DFT results

| Compound | Symmetry | Case | Theory | Result | experimental value |
|---|---|---|---|---|---|
| antifluorite lithium selenide | - | - | GLLB-SC | theoretical minimum direct band gap 5.867 eV | - |
| YCu₄Mn₃O₁₂ | Im3̄, #204 | - | DFT-r2SCAN | max. atomic moment 3.22 μB; magnetisation μ0M 0.00 T; magnetic energy difference ΔE = E_other − EFM (lowest-energy other order) -94 meV per magnetic atom | - |
| B₂AsSb | R3m, #160 | - | RPBE | theoretical band gap 0.8 eV | - |
| La6OsInGe | Immm | - | DFT-r2SCAN | total magnetic moment per atom 0.0 μB/atom | - |
| RuPSe | P2₁/c, #14 | - | DFT-r2SCAN | theoretical Eg^dir 1.54 eV | - |
| Li₂CN₂ (lithium cyanamide) | I4/mmm, #139 | +1% [001] uniaxial strain | PET-OMAD-S (machine-learned potential) | volume per atom 12 Å³ per atom | unstrained Li2CN2 (I4/mmm): volume = 11.78 Å³/atom (diffraction) |
| SrHg₃Bi | P1, #1 | NM calculation | DFT-r2SCAN | D_calc 10.01 g/cm^3; cohesive energy per atom 1.48 eV/atom; DOS at the Fermi level 0.20 per eV per atom | - |
| La₃O₃TeI | P4/nmm, #129 | - | r²SCAN+rVV10 | total magnetic moment per atom 0.0 μB/atom | - |